Simulation summary

compound; space group; case; observed; functional; remark; top zone-centre optical mode [1/cm]
ordered GeS0.5Se0.25Te0.25; #8; -; -; PET-OMAD-S (machine-learned potential); without LO-TO splitting; 253
CsCuC2; #123; in the RbCuC2 lattice; unstrained CsCuC2 (P42/mmc): highest zone-centre phonon = 1945 cm⁻¹ (powder, Raman); LDA+SOC; without LO-TO splitting; 1984
LiSrC3O3N3; #15; -; -; r2SCAN; without LO-TO splitting; 1580
Cs2NaHgF6; Fm-3m; -; -; r2SCAN; "has imaginary modes; without LO-TO splitting"; 417
Sr5Bi3; #193; -; -; r2SCAN+rVV10; without LO-TO splitting; 155
Ca5VO6; C2/m; -1% uniaxial strain along [010]; -; HSE06; "not the ground state; without LO-TO splitting"; 500
P2S; P21/m; -; -; rev-vdW-DF2; without LO-TO splitting; 474
In3Al2As4Sb; Imm2; -; -; PET-OMat-S (machine-learned potential); without LO-TO splitting; 334